Computed values

| crystal | symmetry | case | method | remark | result | expt. |
|---|---|---|---|---|---|---|
| Ti2CS | P63/mmc | - | optB86b-vdW | - | cell volume per atom 12.3 Å³ per atom | volume = 12.49 Å³/atom (diffraction) |
| Sr₂OIBr | Ima2 | -0.75% biaxial strain in the (100) plane | r2SCAN+SOC | - | strain energy 0.457 meV/atom; direction-averaged in-plane stress σip (positive for tension) -0.334 GPa | - |
| LiScSiO4 | Pnma | - | r2SCAN | - | electron density-of-states effective mass 3.7 m0; effective density of states in the conduction band at 300 K 1.8e+20 cm^-3; splitting between the lowest and second-lowest conduction bands 0.00 eV; hole effective mass mh* 3.6 m0; mdh* 11 m0; effective density of states in the valence band at 300 K 9.5e+20 cm^-3 | - |
| iron orthotantalate (FeTaO₄) | Cmmm | - | r2SCAN+U | - | Néel point 64 K; TMF 82 K; paramagnetic Curie–Weiss temperature -65 K; bandwidth of the spin-wave dispersion 11 meV; maximum magnon velocity v_max 5.8 km s⁻¹; minimum spin-wave velocity 2.9 km s⁻¹ | FeTaO4 (P42/mnm): Néel temperature = 180 K, Curie-Weiss temperature = -456 K |
| Y₂Ni₃B₆ | Cmmm | - | r2SCAN | - | compression modulus 196 GPa | - |
| α-beryllia | - | vacancy–B defect pair (V_{O}–B_{Be}) | PBE0 | B_Be–v_O(-3) can rearrange into a lower defect; B_Be–v_O can rearrange into a lower defect | binding energy Eb (B_{Be}³⁻ + V_{O}⁰ → (B_{Be}–V_{O})³⁻, isolated defects minus complex) 2.28 eV | - |
| ordered Zr₀.₁₂₅Ti₀.₈₇₅N | Fm3̄m | dilute Si solute | r2SCAN | it replaces Zr | enthalpy of solution at saturation 1.83 eV; solute misfit volume -8.0 Å³ per solute atom | - |
| Ba₂FeO₄(001) surface | P2₁/c | outermost layer Ba, subsurface O | r2SCAN+U | - | depth of empty surface states below the conduction band minimum 0.12 eV; half the trace of the surface stress tensor (tensile positive) 0.6 N/m | - |